First-principles data

Ca2MgAg4Ga3 (P-4m2) by DFT (r2SCAN) → DOS at the Fermi level 0.49 per eV per atom
Cs2GeTe2S (C2/m) by r2SCAN+rVV10 → energy above the convex hull 17 meV per atom, atomisation energy per atom 3.20 eV/atom, volumetric mass density 4.22 g/cm³, formation energy E_f calculated with spin–orbit coupling (SOC) -0.914 eV/atom
LiPuRuRh (F-43m) by DFT (r2SCAN) → σ_abs/V for a small spherical nanoparticle in water at λ = 400–700 nm 9.5 μm²/μm³, σ_abs/V for a small spherical nanoparticle in water at λ = 700–1350 nm 3.8 μm²/μm³
C56B44 glass (2.501 g/cc) by r2SCAN+rVV10 (remark: a learned potential made the glass; this method failed its lab check; its conductivities tend to be low) → vibrational thermal conductivity at 600 K in the Allen–Feldman model 2.65 W m-1 K-1
C12H7Cl3 (Cc) by r2SCAN+rVV10 → energy above the convex hull 190 meV per atom, atomisation energy per atom 5.17 eV/atom, volumetric mass density 1.68 g/cm³
MgZrPt2Sb2 (I-42d) by r2SCAN shifted to the HSE06 gap → calculated blueshift of the absorption onset from the bandgap 0.16 eV, threshold energy for direct absorption of 10 per micrometer 1.34 eV, α_direct at λ = 589 nm 26 per μm, theoretical maximum power conversion efficiency of a 0.5 μm thick solar cell from direct absorption 16.4 %
MgAg3Sn2 (Cmcm) by DFT (r2SCAN) → V/N 21.3 A^3/atom
La3Ir2Sn7 (Cmmm) by DFT (r2SCAN) → σ_abs/V for a small spherical nanoparticle in water at λ = 400–700 nm 14 μm²/μm³, σ_abs/V for a small spherical nanoparticle in water at λ = 700–1350 nm 5.6 μm²/μm³
Pd4Ag3Zn (I4/mmm) by DFT (r2SCAN) → plasma frequency 5.54 eV, r.m.s. Fermi speed 9.34 ×10⁵ m/s, resistivity–mean free path product (ρλ) 15.5 ×10⁻¹⁶ Ω m², min. plasma freq. 5.36 eV, ωp,max 5.62 eV, electrical resistivity times electron mean free path (ρ·λ) for transport along the best axis 15.2 ×10⁻¹⁶ Ω m²
CaAuSn (Imm2) by DFT (r2SCAN) → bulk modulus K 62 GPa
LiVF6 (Fm-3m) by hybrid DFT (HSE06) → volumetric mass density 2.585 g/cm³, average nearest-neighbor distance 1.801 Å, length of lattice vector a 7.615 Å, ⟨dNN⟩ (V site, 6-fold coordination) 1.767 Å
Ba2CuBr6 (P21/c) by r2SCAN+rVV10 → electron effective mass in a direction tilted 14 degrees from the perpendicular to the ab plane 8.6 m_e, effective electron mass at 14° to the a direction 21 m_e, effective electron mass in the b direction 26 m_e
Ca2RuO4 (P21/c) by DFT (r2SCAN) → Ru magnetic moment 1.12 μ_B [experimental value: Ca2RuO4 (S-Pbca (insulating)): ordered moment 1.3 μB (for Ru, neutron powder diffraction)]
PtZr3S6Se2 (R-3m), ε_[0001] = +0.8%, uniaxial by DFT (r2SCAN) → V/N 23.6 A^3/atom
BaLa2ZnO5 (I4/mcm) by DFT (r2SCAN) → mean Ba Bader volume 23.1 Å3, mean La Bader volume 17.6 Å3, mean Zn Bader volume 10.7 Å3, mean O Bader volume 13.8 Å3
AgI (P63mc) by r2SCAN+rVV10 → calculated Eg 1.88 eV [experimental value: AgI (phase not stated): band gap 2.78 eV]